[measured] Ce3Si2S8Br (C2/c, Z = 4, diffraction): cell volume V = 1321 Å³
[measured] Na3In2Ag (Fd-3m, 96 atoms per cell, diffraction structure determination): cell volume V = 2579 Å³
[measured] CeCoGe3 (tetragonal BaNiSn3 type, I4mm, 10 atoms per cell, 300 K, powder X-ray diffraction): cell volume V = 183.6 Å³
[measured] ScS (NaCl type, Fm-3m, Z = 4): cell volume V = 140 Å³
[measured] LiPN2 (chalcopyrite, I-42d, Z = 4): cell volume V = 148.9 Å³
[measured] C3H12O2N12 (P-1, Z = 2, 173 K, diffraction): cell volume V = 524 Å³
[measured] C8H11F2IN (P-1, Z = 2, 293 K, diffraction): cell volume V = 473.6 Å³
[measured] SrH18O10 (P4/ncc, 116 atoms per cell, 20 K, diffraction): cell volume V = 929.6 Å³
[measured] CH2ON3 (C2/c, 112 atoms per cell, 150 K, diffraction): cell volume V = 1115 Å³
[measured] BaMg(CO3)2 (R-3m, hexagonal axes, 30 atoms per cell, X-ray diffraction): cell volume V = 365.9 Å³
[measured] ZrSe2 (C6, P-3m1, Z = 1): cell volume V = 75.47 Å³
[measured] HoPo (NaCl type, Fm-3m, 8 atoms per cell, 298 K): cell volume V = 238.3 Å³